| Crystal | Symmetry | Theory | Result | experiment |
|---|---|---|---|---|
| SiPd | I-4m2 | DFT (PBEsol) | electronic density of states near the Fermi level (within about 0.2 eV) 0.532 states/eV per atom; mean carrier speed at the Fermi energy 6.877 10⁵ m/s | - |
| BaB2C5 | Pm | r2SCAN meta-GGA | net magnetic moment μ 0.00 μB per atom | - |
| TaON (tantalum oxynitride) | R-3m | HSE06 hybrid DFT | computed minimum direct band gap 2.78 eV | TaON (C2/m): smallest direct gap 2.59 eV (powder, optical) |
| LiOH (lithium hydroxide) | R3m | r2SCAN meta-GGA | net magnetic moment μ 0.00 μB per atom | - |